Reported measurements

| compound | unit cell volume, measured |
|---|---|
| PbPtF6 (BaGeF6 type, R-3m, hexagonal axes, 24 atoms per cell, powder) | 320.1 Å³, or 13.34 Å³ per atom |
| P3Au2 (C2/m, 20 atoms per cell, diffraction) | 375.5 Å³, or 18.77 Å³ per atom |
| HgAl2Se4 (Fd-3m, Z = 8, diffraction) | 1253 Å³, or 22.37 Å³ per atom |
| Ca2BN2F (Pnma, 24 atoms per cell, diffraction) | 333.9 Å³, or 13.91 Å³ per atom |